[r2SCAN+rVV10] LiAg2SbSe4 [I-4]: volume = 26.2 Å^3/atom
[r²SCAN] Mg8In2Ga [C2/m]: volume = 21.7 Å^3/atom
[PBEsol] WRu5Al4 [P4/mmm]: volume = 13.5 Å^3/atom
[r2SCAN+rVV10] MnCr2Te6 [C2/m]: volume = 26.2 Å^3/atom
[PBEsol] Ca5Ir3S12 [P-62m], +1.6% uniaxial strain along [1-100]: volume = 19.6 Å^3/atom
[HSE06+D3] tetradymite-type Bi2TeSe2: volume = 28.9 Å^3/atom; vs measured: volume = 29.43 Å³/atom (diffraction)
[HSE06] Ba2LaTaO6 [C2/m]: volume = 16.1 Å^3/atom
[r²SCAN] Fr2BaNb2O7 [C2/m]: volume = 17.5 Å^3/atom